DFT results

formula  symmetry  theory  remark  result  lab value
full-Heusler SnZrRu2  -  HSE  -  optical dielectric constant 24.1; real part of the refractive index 4.90; n_max − n_min 0.000; R (below E_g) 0.437; electronic polarisability 14.1 Å³ per formula unit  -
C4H6ClLiN2  #29  HSE  -  optical dielectric constant 2.24; real part of the refractive index 1.50; n_max − n_min 0.135; R (below E_g) 0.040; electronic polarisability 11.9 Å³ per formula unit  -
chalcopyrite copper gallium sulfide  -  PBE+D3  -  optical dielectric constant 8.58  electronic permittivity = 6.15 (chalcopyrite)
CoW2Cl10  Cc  r²SCAN+U+rVV10 and HSE06  -  optical dielectric constant 5.30; ionic permittivity 2.10; real part of the refractive index 2.30; n_max − n_min 0.925; R (below E_g) 0.156; electronic polarisability 44.6 Å³ per formula unit  -
BaMnAs2O8  #12  HSE  -  optical dielectric constant 3.66; real part of the refractive index 1.91; n_max − n_min 0.115; R (below E_g) 0.098; electronic polarisability 18.8 Å³ per formula unit  -
Ag2SrP4O12  #125  HSE  -  optical dielectric constant 2.71; real part of the refractive index 1.65; n_max − n_min 0.001; R (below E_g) 0.060; electronic polarisability 21.9 Å³ per formula unit  -
thallium thiocyanate  #57  HSE  -  optical dielectric constant 4.28; real part of the refractive index 2.07; n_max − n_min 0.231; R (below E_g) 0.121; electronic polarisability 10.8 Å³ per formula unit  -
Pt3Sr2O8  #12  r²SCAN  -  optical dielectric constant 5.14; ionic permittivity 3.80; real part of the refractive index 2.27; n_max − n_min 0.505; R (below E_g) 0.150; electronic polarisability 25.5 Å³ per formula unit  -
Cu2K2GeS4  #13  HSE  -  optical dielectric constant 4.75; real part of the refractive index 2.18; n_max − n_min 0.305; R (below E_g) 0.137; electronic polarisability 25.7 Å³ per formula unit  -
YLa4N5  #79  HSE  -  optical dielectric constant 7.97; real part of the refractive index 2.82; n_max − n_min 0.242; R (below E_g) 0.227; electronic polarisability 30.0 Å³ per formula unit  -
MoWSe2S2  #164  r²SCAN and r²SCAN+rVV10  -  optical dielectric constant 11.8; ionic permittivity 0.18; real part of the refractive index 3.44; n_max − n_min 1.381; R (below E_g) 0.302; electronic polarisability 21.7 Å³ per formula unit  -
Mg2Li2Si4O11  #2  r²SCAN  -  optical dielectric constant 2.60; ionic permittivity 5.95; real part of the refractive index 1.61; n_max − n_min 0.016; R (below E_g) 0.055; electronic polarisability 16.9 Å³ per formula unit  -
Mg2InCr3S8  R-3m  r²SCAN and HSE06  -  optical dielectric constant 6.29; ionic permittivity 3.78; real part of the refractive index 2.51; n_max − n_min 0.097; R (below E_g) 0.185; electronic polarisability 42.1 Å³ per formula unit  -
zinc-blende gallium phosphide  #216  HSE06+D3  -  optical dielectric constant 8.79; lowest zone-center optical phonon frequency 378 cm^-1; highest phonon frequency at Γ with the non-analytical term correction 416 cm^-1  electronic permittivity = 9.07
RbAlN4H8  #85  HSE  -  optical dielectric constant 2.64; real part of the refractive index 1.63; n_max − n_min 0.029; R (below E_g) 0.057; electronic polarisability 11.2 Å³ per formula unit  -
Y2Ba3O5F2  #139  r²SCAN  has imaginary modes  optical dielectric constant 3.41; real part of the refractive index 1.85; n_max − n_min 0.073; R (below E_g) 0.089; electronic polarisability 23.2 Å³ per formula unit; maximum polar LO phonon wavenumber 694 cm^-1  -
ScCuS2  #156  HSE  -  optical dielectric constant 7.63; real part of the refractive index 2.76; n_max − n_min 0.048; R (below E_g) 0.219; electronic polarisability 11.9 Å³ per formula unit  -
InPSe2S2  C2  r²SCAN and r²SCAN+rVV10  -  optical dielectric constant 5.95; ionic permittivity 3.35; real part of the refractive index 2.44; n_max − n_min 0.073; R (below E_g) 0.175; electronic polarisability 23.1 Å³ per formula unit  -
Cd4Se3S  #31  r²SCAN and r²SCAN+rVV10  -  optical dielectric constant 6.12; ionic permittivity 3.30; real part of the refractive index 2.47; n_max − n_min 0.017; R (below E_g) 0.180; electronic polarisability 33.1 Å³ per formula unit  CdSe0.75S0.25 (alloy, P63mc): refractive index = 2.38 (film, transmission)
Mg2MnSc3S8  C2/m  HSE  -  optical dielectric constant 6.47; real part of the refractive index 2.54; n_max − n_min 0.214; R (below E_g) 0.190; electronic polarisability 45.6 Å³ per formula unit  -
Gd4Al4O11  Pm  r²SCAN and PBEsol  -  optical dielectric constant 7.27; ionic permittivity 17.3; real part of the refractive index 2.70; n_max − n_min 0.104; R (below E_g) 0.211; electronic polarisability 33.3 Å³ per formula unit  -
CuCrO2  R-3m  HSE  -  optical dielectric constant 5.64; real part of the refractive index 2.37; n_max − n_min 0.269; R (below E_g) 0.166; electronic polarisability 6.32 Å³ per formula unit  -
AuBiSr2O6  #12  r²SCAN  -  optical dielectric constant 4.95; ionic permittivity 10.3; real part of the refractive index 2.23; n_max − n_min 0.280; R (below E_g) 0.144; electronic polarisability 20.5 Å³ per formula unit  -
silver hexafluorotitanate  #136  r²SCAN  has imaginary modes  optical dielectric constant 2.85; real part of the refractive index 1.69; n_max − n_min 0.012; R (below E_g) 0.066; electronic polarisability 12.6 Å³ per formula unit; maximum polar LO phonon wavenumber 641 cm^-1  -
Ca2SrBaSe4  #10  HSE  -  optical dielectric constant 4.87; real part of the refractive index 2.21; n_max − n_min 0.009; R (below E_g) 0.142; electronic polarisability 31.6 Å³ per formula unit  -
paraelectric tin thiohypodiphosphate  -  HSE  -  optical dielectric constant 6.76; real part of the refractive index 2.60; n_max − n_min 0.233; R (below E_g) 0.198; electronic polarisability 37.8 Å³ per formula unit  Sn2P2S6 (Pc): refractive index = 2.8 (single crystal, at 1313 nm)
Ag3Bi3TiSe8  R-3m  r²SCAN and r²SCAN+rVV10  -  optical dielectric constant 21.4; real part of the refractive index 4.63; n_max − n_min 1.347; R (below E_g) 0.416; electronic polarisability 78.5 Å³ per formula unit; maximum polar LO phonon wavenumber 213 cm^-1  -
AuLa3SiSe7  #173  HSE  -  optical dielectric constant 7.51; real part of the refractive index 2.74; n_max − n_min 0.067; R (below E_g) 0.217; electronic polarisability 50.3 Å³ per formula unit  -
Ti2YLaO6  #26  r²SCAN+U and HSE06  -  optical dielectric constant 4.98; ionic permittivity 16.5; real part of the refractive index 2.23; n_max − n_min 0.056; R (below E_g) 0.145; electronic polarisability 16.5 Å³ per formula unit  -
Sn2Bi2Se5  #164  r²SCAN and r²SCAN+rVV10  -  optical dielectric constant 21.8; ionic permittivity 143; real part of the refractive index 4.67; n_max − n_min 0.881; R (below E_g) 0.419; electronic polarisability 52.8 Å³ per formula unit  -
Cu2BaSiSeS3  #1  HSE  -  optical dielectric constant 5.26; real part of the refractive index 2.29; n_max − n_min 0.242; R (below E_g) 0.154; electronic polarisability 25.7 Å³ per formula unit  -
GaPSe2S2  P1  r²SCAN and r²SCAN+rVV10  -  optical dielectric constant 6.01; ionic permittivity 2.71; real part of the refractive index 2.45; n_max − n_min 0.109; R (below E_g) 0.177; electronic polarisability 21.5 Å³ per formula unit  -